Calculated properties

| Compound | Symmetry | Case | Theory | Volume [Å³ per atom] | experimental value |
|---|---|---|---|---|---|
| Ta2PtAl3 | R-3m | - | PBEsol+SOC | 15.3 | - |
| iron(III) selenite | #176 | - | vdW-DF3-opt2 | 14.0 | volume 14.04 Å³/atom (293 K, diffraction) |
| Mg6AgSn | P-6m2 | - | r2SCAN | 21.0 | - |
| SiGe4C | #119 | pressure: 3 GPa | SevenNet-l3i5 (machine-learned potential) | 18.3 | - |